DFT results

At the DFT-r2SCAN level, Ti₂ZnAl₃ (Cmmm, No. 65) shows a theoretical density of 4.33 g/cm^3, a formation energy with respect to competing phases of 0 meV atom⁻¹, a crystal binding energy relative to isolated atoms of 4.03 eV per atom and a total density of states (TDOS) at EF of 0.48 per eV per atom.
According to PET-OMAD-S (machine-learned potential), CuAu-I ordered InGaAs₂ (P-4m2, No. 115) has a volume of 25.4 A^3/atom.
According to EDIP (force field), 2H-SiC (P63mc) (-0.75% biaxial strain in the (10-10) plane) (remark: without LO-TO splitting) has a highest Γ-point phonon frequency of 1100 cm⁻¹. As measured, unstrained SiC (3-layer polytype, F-43m) has a highest zone-centre phonon of 795 cm⁻¹ (Raman).
At the DFT-r2SCAN level, trirutile ZnSb₂O₆ shows a formation energy per atom of -1.60 eV per atom.
At the r2SCAN+rVV10 level, KBa₂NPo (Cmcm, No. 63) shows a volume of 33.5 A^3/atom.
According to DFT-r2SCAN, Sn₄As₃(10-11) surface (R-3m, No. 166) (thickness t = 3.6 Å) has a work function φ of 4.57 eV.
According to DFT-r2SCAN, NiAlSi (I4/mmm, No. 139) has a volume of 13.8 A^3/atom.
At the DFT-PBE level, NbMoGe4 (P4/mmm) shows a minimum optical phonon frequency ω_min at the Γ point (imaginary modes negative) of 118.3 cm⁻¹.